DFT results

According to GGA-PBEsol, Pd₃Rh in No. 221 has a wavenumber of the lowest-lying optical phonon at the Brillouin zone centre (negative if imaginary) of 166.1 1/cm, a λ_e-ph of 0.334 and an electron mean free path (EMFP) at room temperature of 6.899 nm.

At the r²SCAN level, Yb2Ru3Ga10 in P4/mbm shows an average volume per atom of 16.5 Å³ per atom. As measured, it has a volume of 16.40 Å³/atom (293 K, diffraction).

At the r²SCAN level, barium carbonate in No. 160 (for T = 300 K) shows a frequency ω at which the normalized cumulative κ_L of 100 nm grains reaches 50% of 61 1/cm and a frequency ω at which the normalized cumulative κ_L of 100 nm grains reaches 90% of 110 1/cm.

At the r²SCAN level, ScZr₂Ir₃ in No. 164 shows an imaginary dielectric function ε_2 (interband only) at 0.5 eV of 50, an imaginary dielectric function ε_2 (interband only) at 0.75 eV of 25, an imaginary dielectric function ε_2 (interband only) at 1 eV of 15, an imaginary dielectric function ε_2 (interband only) at 1.25 eV of 14, an imaginary dielectric function ε_2 (interband only) at 1.5 eV of 9.7 and an imaginary dielectric function ε_2 (interband only) at 2 eV of 8.0.

At the r2SCAN+rVV10 level, Zn₂SnSb₂Te in No. 160 shows a calculated band gap of 0.00 eV.

At the r²SCAN level, PtGeS in No. 29 shows a total-energy difference E(nonpolar reference) − E(polar) of 319 meV atom⁻¹.

According to r²SCAN, BiGaSeO₆ in No. 163 (remark: without LO-TO splitting) has a maximum zone-center phonon frequency (no LO-TO splitting) of 711 1/cm.

At the r²SCAN level, RbSeF₅ in No. 62 shows a one-dimensional rms displacement of Rb atoms at 298 K of 0.174 angstrom, a one-dimensional rms displacement of Se atoms at 298 K of 0.146 angstrom and a one-dimensional rms displacement of F atoms at 298 K of 0.192 angstrom.

According to r2SCAN+rVV10, Na3Tl2InI6 in C2/m has an electron occupation of the 5p subshell per iodine atom of 5.5 and a mean energy of the filled iodine 5p states measured from the valence band edge of -2.07 eV.

According to Boltzmann equation in r2SCAN+rVV10, with As's mass set to 45.8, BeZnGe2As4 in I-42m (temperature: 300, mass of: As, mass: 45.8) has an average phonon linewidth-to-frequency ratio at room temperature from the r2SCAN Boltzmann transport equation with the mass of one element modified of 0.38 %, a coherence fraction κ_C/(κ_P + κ_C) at room temperature from r2SCAN BTE calculations with one element's mass modified of 0.34 %, a Γ_4ph/Γ_total of heat-carrying phonons at room temperature (r2SCAN, BTE, mass of one element changed) of 8.3 % and a mean free path above which phonons carry half of the heat at room temperature (Boltzmann transport equation, r²SCAN, altered mass for one element) of 233.9 nm.

According to HSE, IrAlF6 in R-3 has a calculated min. direct gap of 4.460 eV, a G_Hill of 43.07 GPa, a VRH Young's modulus of 97.21 GPa, an elastic stiffness coefficient c11 of 91.63 GPa, an elastic stiffness coefficient c12 of -12.06 GPa and an elastic stiffness coefficient c13 of 38.81 GPa.

According to PET-OMat-S (machine-learned potential), Ni₈In in No. 139 has an elastic stiffness coefficient c44 of 100.3 GPa, a Voigt-Reuss-Hill Poisson ratio ν_VRH of 0.325, a v_L (polycrystal) of 5.439 km/s, a transverse acoustic velocity v_T in polycrystalline form of 2.768 km/s and a Debye temperature from elastic constants of 406.4 K.

According to r2SCAN+U, Ba2BiFeO6 in Fm-3m has an average volume per atom of 14.1 Å³ per atom.

At the MS-B86bl level, Mg₃Sr in No. 225 shows an average volume per atom of 29.3 Å³ per atom.

According to r2SCAN + spin-orbit coupling, Hf₃FeRu₂ in No. 123 has a local orbital moment on Fe for spin quantisation along the c axis of 0.021 Bohr magnetons.

At the r²SCAN level, BaMgO2 in P3121 shows an energy offset between the first and second valence bands of 0.00 eV.

At the r2SCAN+U level, a random alloy of YV0.25Fe0.75O3 in Pnma shows a heat of mixing of 1.6 meV atom⁻¹, an interaction parameter Ω of 0.044 eV per shared site, a total spin moment per atom of 0.00 Bohr magnetons per atom, a crystallographic density D_x of 5.64 g cm⁻³ and a departure of the cell volume from Vegard's law (positive if larger) of 0.0 %.

At the r2SCAN with HSE06 band edges level, Nb-site Cr in orthorhombic strontium bismuth niobate shows an emission FWHM at room temperature for hole capture in charge state -1 of 0.61 eV.

At the SCAN level, YSc₂Al₂N₅ in No. 12 ((001) biaxial strain, ε = +0.5%) shows a calculated band gap of 1.19 eV.

At the MS0 level, Cs₂NaAlBr₃F₃ in No. 42 shows a heat of formation of -2.42 eV/atom.

According to r²SCAN, Pd₅InAs in No. 123 has a net spin moment of 0.00 Bohr magnetons per atom.

At the r²SCAN level, Zr₂ZnSi in No. 11 shows an electron occupation of the 4d subshell per zirconium atom of 3.2, a band center ε_4d − E_F of occupied Zr states of -1.59 eV, an electron occupation of the 3d subshell per zinc atom of 9.9, a band center ε_3d − E_F of occupied Zn states of -7.26 eV, an electron occupation of the 3p subshell per silicon atom of 3.3 and a band center ε_3p − E_F of occupied Si states of -2.76 eV.

According to r²SCAN, Hf₄RuRh₃ in No. 139 has a heat of formation of -0.86 eV/atom.

At the r2SCAN+rVV10 with HSE06 band edges level, the P6₃/mmc Sc₂O₂S (0001)/P-3m1 SnSe₂ (0001) heterointerface shows a valence-band offset (Sc₂O₂S minus SnSe₂) of 0.249 eV and a conduction-band offset (Sc₂O₂S minus SnSe₂) of 2.22 eV.

According to r²SCAN, Dy2Be2GeO7 in P-421m has a heat of formation of -3.15 eV/atom.

At the r²SCAN level, CaRu₄P₁₂ in No. 204 shows a real part of the dielectric function at 633 nm of 15 and an imaginary dielectric function ε_2(633 nm) of 3.7.

At the r²SCAN level, Pd6CuGa2 in P42/mnm shows a plasma frequency of 5.37 eV, an rms band velocity at the Fermi level of 6.28 ×10⁵ m/s, a ρ·λ of 11.5 ×10⁻¹⁶ Ω m², a min. plasma freq. of 5.01 eV, a largest principal value of ω_p of 5.55 eV and a ρλ product along the best axis of 11.1 ×10⁻¹⁶ Ω m².

According to r2SCAN+rVV10, SrCaAg₂I₆ in No. 148 has an average atomic basin volume of silver from Bader analysis of 27.5 Å^3, an average atomic basin volume of strontium from Bader analysis of 20.4 Å^3, an average atomic basin volume of calcium from Bader analysis of 14.5 Å^3 and an average atomic basin volume of iodine from Bader analysis of 51.0 Å^3.

At the r²SCAN level, antiperovskite Fe₃SnN shows a heat of formation of 0.08 eV/atom.

At the r2SCAN + spin-orbit coupling level, HfZrCo2 in P4/mmm shows a MAE density of -0.46 MJ/m³, a magnetocrystalline anisotropy energy of -0.094 meV per magnetic atom and a spin-only saturation magnetization μ₀M_s of 0.34 T.

At the r²SCAN level, MgIn₅ in No. 65 shows a PDOS(E_F) of indium 5s orbitals per eV per atom of In of 0.14 and a PDOS(E_F) of indium 5p orbitals per eV per atom of In of 0.31.

At the r2SCAN+rVV10 level, MgHgZn2Se4 in I-42m shows a heat of formation of -0.82 eV/atom.